Simulation summary

## P4/mmm TiAlN2(001) [rock salt (100)] on Fm-3m Cu(100), fit 3
r2SCAN+rVV10 results
ideal work of separation (W_sep): 2.28 J m-2
shortest interatomic distance across the interface: 2.45 Å
contact potential: -2.92 eV

## tetragonal Mn₄NiIr (space group P4/mmm)
r2SCAN meta-GGA results
calculated density: 9.67 g/cm3
decomposition energy (negative if stable): 58 meV atom⁻¹
cohesion energy: 4.40 eV/atom
density of states at the Fermi energy: 0.42 per eV per atom

## cubic C (space group Fd3̄m)
optB86b-vdW results
C33: 1052 GPa
C44: 561 GPa
C66: 561 GPa
experimental value: C44 = 577.6 GPa (295 K, resonant ultrasound spectroscopy)

## tetragonal MoMnGe (space group I4/mmm)
r2SCAN meta-GGA results
4d-projected electron count per Mo site in the occupied bands: 5.5
occupied Mo 4d band centre relative to E_F: -2.52 eV
3d-projected electron count per Mn site in the occupied bands: 5.7
occupied Mn 3d band centre relative to E_F: -2.88 eV
4s-projected electron count per Ge site in the occupied bands: 1.3
occupied Ge 4s band centre relative to E_F: -9.92 eV

## tetragonal GdMnSi (space group P4/nmm)
DFT (PBEsol) results
lattice parameter along the a axis: 3.905 Å
unit cell dimension c: 7.056 Å
calculated density: 7.418 g/cm3
nearest-neighbor distance averaged over all atoms: 2.569 Å
min. Si–1NN distance: 2.395 Å
maximum first-shell bond length around silicon: 2.395 Å
experimental value: a = 4.009, c = 7.183 Å (PbFCl type)

## rhombohedral TlInO₄H₂ (space group R3̄m)
r2SCAN+rVV10 results
ΔH_f: -1.22 eV/atom

## Nb2TcOs (space group Fm-3m)
revTPSS results
mean atomic volume: 15.8 Å³/atom

## rocksalt LaP (space group Fm3̄m)
BEEF-vdW results
ΔH_f: -1.61 eV/atom
experimental value: formation enthalpy = -72.2 kcal/mol, or -1.57 eV/atom (NaCl type)

## orthorhombic Ca₂RhO₃ (space group Immm)
HSE06 hybrid DFT results
largest sphere-integrated Rh moment magnitude: 0.65 μB
largest sphere-integrated O moment magnitude: 0.23 μB

## TiTe4 (space group P4/mcc)
r2SCAN meta-GGA results
lattice parameter along the a axis: 6.524 Å
unit cell dimension c: 7.111 Å
calculated density: 6.125 g/cm3
nearest-neighbor distance averaged over all atoms: 2.895 Å

## tetragonal Sr₂Cu₂TeSeF₂ (space group P4mm)
r2SCAN meta-GGA results
3d-projected electron count per Cu site in the occupied bands: 9.9
occupied Cu 3d band center relative to the valence band maximum: -2.20 eV
5s-projected electron count per Te site in the occupied bands: 1.8
occupied Te 5s band center relative to the valence band maximum: -11.67 eV
5p-projected electron count per Te site in the occupied bands: 5.1
occupied Te 5p band center relative to the valence band maximum: -3.12 eV

## VTeI (space group P21/m)
r2SCAN+rVV10 shifted to the HSE06 gap results
n (λ = 589 nm, E at 22° to a): 2.63
b-axis refractive index at 589 nm: 3.02
principal index of refraction at λ = 589 nm with vibration direction 21° from c: 3.01

## Ca2LaC2 (space group R-3m), on the lattice of Ca2LaN2
rVV10 results
wavenumber of the lowest-lying optical phonon at the Brillouin zone centre (negative if imaginary): 26.66 cm⁻¹

## monoclinic Y₆C₃TeS₂ (space group C2/m)
r2SCAN meta-GGA results
orbital-resolved DOS at E_F for Y 4d (eV⁻¹ per Y atom): 0.021
orbital-resolved DOS at E_F for C 2p (eV⁻¹ per C atom): 0.010
orbital-resolved DOS at E_F for Te 5s (eV⁻¹ per Te atom): 0.00
orbital-resolved DOS at E_F for Te 5p (eV⁻¹ per Te atom): 0.022
orbital-resolved DOS at E_F for S 3p (eV⁻¹ per S atom): 0.004

## InAs₀.₉₃₇₅Sb₀.₀₆₂₅/AlSb heterojunction on InAs(110)
HSE06 + spin-orbit coupling results
conduction band offset of AlSb with respect to InAs₀.₉₃₇₅Sb₀.₀₆₂₅: 1.314 eV
valence band offset of InAs₀.₉₃₇₅Sb₀.₀₆₂₅ with respect to AlSb: -0.172 eV
theoretical bandgap of InAs₀.₉₃₇₅Sb₀.₀₆₂₅: 0.221 eV
theoretical bandgap of AlSb: 1.362 eV

## hexagonal Sr₃PdGa₃Ge₂ (space group P6̄2m)
r2SCAN meta-GGA results
Fermi-level density of states: 0.43 per eV per atom

## cubic CaZnAg₄ (space group F4̄3m), at the lattice parameters of CaMgAg₄
DFT (PBEsol) results
density of states within about 0.2 eV of the Fermi energy: 0.506 states/eV per atom
free-carrier plasma energy averaged over all directions: 5.586 eV
product of resistivity and electron mean free path, averaged over directions: 11.72 10⁻¹⁶ Ω m²

## rhombohedral ZnNi₄O₈ (space group R3̄m)
r2SCAN+U results
remark: without LO-TO splitting
highest-frequency Γ mode without LO–TO splitting: 659 cm⁻¹

## triclinic Ta₄₈CrSi₁₅ (space group P1), dilute Cr impurity
r2SCAN meta-GGA results
remark: with the Cr on Ta
dopant solution energy: 1.01 eV
dopant solution energy at the solubility limit: 1.01 eV
solute misfit volume ΔV: -3.5 Å^3
binding energy E_bind between a dopant atom and a vacancy: 0.34 eV

## trigonal Hf₂Rh (space group P3̄m1)
r2SCAN meta-GGA results
wavenumber of the lowest-lying optical phonon at the Brillouin zone centre (negative if imaginary): 85.40 cm⁻¹

## monoclinic C₄N₄S₃ (space group P2₁/m), (111̄) face
r2SCAN+rVV10 results
surface energy σ: 0.15 J m-2

## MgMo4Ir5 (space group P4/mmm)
r2SCAN meta-GGA results
elastic modulus c11: 570 GPa
elastic modulus c12: 86.1 GPa
elastic modulus c13: 187 GPa
elastic modulus c33: 393 GPa
elastic modulus c44: 187 GPa
elastic modulus c66: 102 GPa

## amorphous Al46Si45Sr9 oxynitride with 8% N
a learned potential results
mass density (ρ): 2.798 g/cm3
total atom concentration: 75.300 atoms/nm³
average cation CN: 4.402

## monoclinic KCu₃S₂ (space group C2/m)
LAK results
ΔH_f: -0.61 eV/atom

## TiIrCuZn (space group F-43m), 193Ir Mössbauer spectrum
r2SCAN meta-GGA results
isomer shift (IS) at the Ir site relative to Ir metal: 1.38 mm/s
quadrupole splitting ΔE_Q of Ir: 0.00 mm/s

## monoclinic CaV₅O₇ (space group P2₁/c)
HSE06 hybrid DFT results
theoretical minimum direct band gap: 0.96 eV

## defect chalcopyrite MnGa₂S₄
HSE06 hybrid DFT results
theoretical minimum direct band gap: 3.50 eV
calculated density: 3.43 g/cm3
decomposition energy (negative if stable): -22 meV atom⁻¹
experimental value: band gap = 3.47 eV (single crystal, in the basal plane, spectroscopic ellipsometry); MnGa2S4 (α, C2/c): density = 3.6 g/cm³ (X-ray density)

## Sr8AgGa2 (space group Cm)
r2SCAN meta-GGA results
mean atomic volume: 42.5 Å³/atom

## BaRhGa6 (space group P4/mmm)
r2SCAN meta-GGA results
ħω_p: 4.91 eV
r.m.s. Fermi speed: 6.89 ×10⁵ m/s
λ × ρ_0: 15.4 ×10⁻¹⁶ Ω m²
lowest Drude plasma frequency: 3.51 eV
maximum Drude plasma frequency: 5.48 eV
figure of merit ρλ along the optimal transport axis: 12.5 ×10⁻¹⁶ Ω m²

## cubic TaSn (space group P2₁3)
r2SCAN meta-GGA results
bare intraband plasma frequency ħω_p: 3.79 eV
energy of the lowest plasmon mode: 17.85 eV
α_s (opaque sample): 49 %
daylight transmission at 10 nm thickness: 27 %
mean ε2 over 800–2500 nm (interband only, no Drude term): 28

## tetragonal SrPa₄O₁₀ (space group I4/mmm)
r2SCAN meta-GGA results
Im ε_inter at ħω = 0.5 eV: 25
Im ε_inter at ħω = 0.75 eV: 7.9
Im ε_inter at ħω = 1 eV: 3.5
Im ε_inter at ħω = 1.25 eV: 2.5
Im ε_inter at ħω = 1.5 eV: 0.88
Im ε_inter at ħω = 2 eV: 0.51

## orthorhombic V₁₃Fe₃ (space group Amm2)
r2SCAN meta-GGA results
saturation magnetization: 0.061 T
spin polarization ratio at the Fermi level: -20 %